DFT results

formula  space group  system  measured  theory  remark  result
Ag3PO4  C2/c  -  -  HSE06+SOC  -  thermoelectric power of the undoped crystal at 900 K -615 uV/K
alpha-cristobalite GeO2  P41212  N on O's site, in the growth that favours it most  -  r2SCAN with HSE06 band edges  -  formation energy E_f of the defect with charge +1 for a Fermi level at the top of the valence band 1.72 eV; formation energy E_f of the defect with charge 0 for a Fermi level at the top of the valence band 2.96 eV; formation energy E_f of the defect with charge -1 for a Fermi level at the top of the valence band 6.43 eV
Y2Be2SiO7  P21  -  -  an estimate of Ce³⁺'s light (r2SCAN+U ΔSCF and a learned potential's force constants, scaled to measurement)  -  estimated Eem (Ce³⁺, 5d→4f) 3.00 eV
ZrCoAs  F-43m  -  -  r²SCAN  -  energy above the ground-state hull 0.0 meV atom⁻¹; cohesion energy 5.32 eV/atom; mass density 7.65 g/cc
KSc₂F₇  Cmmm  potassium self-interstitial (Kᵢ), growth conditions most conducive to defect formation  -  r2SCAN with HSE06 band edges  further charges may be stable  E_form (EF at midgap) -2.29 eV
Cmcm ScGe(001)/Ima2 Ca₂Al₂O₅(110) interface  -  -  -  r2SCAN+rVV10  this method failed a lab check: work of separation  ideal work of separation 1.83 J m⁻²
molybdenum monoboride (MoB)  I4₁/amd  -  volume = 10.23 Å³/atom (diffraction)  r²SCAN  -  atomic volume 10.3 Å³ per atom
Cs₂AgAuCl₂Br₄  I4/mmm  -  -  r2SCAN+D3(BJ)+SOC  -  mh* (harmonic average over directions) 0.414 m₀
Ca₅Ag₁₂CdTe₁₂  P-1  -  -  HSEsol  -  formation enthalpy -0.72 eV/atom
Sr₆Pt(CN₂)₂N₃  P2₁2₁2  -  -  r²SCAN  -  average Sr Bader charge 1.48 e; average Pt Bader charge -0.39 e; average C Bader charge 1.58 e; average N Bader charge -1.66 e
W₂Co₃Al  Cmmm  under biaxial strain of -1.2% in the (001) plane  -  r²SCAN  -  minimum optical phonon frequency ω_min at the Γ point (imaginary modes negative) 63.73 cm^-1
BaPdTlPb  Cmc2₁  -  -  r²SCAN  -  nearest-neighbour bond length d(Pd–Pb) 2.88 Å; nearest-neighbour bond length d(Pd–Tl) 2.91 Å; nearest-neighbour bond length d(Ba–Pd) 3.35 Å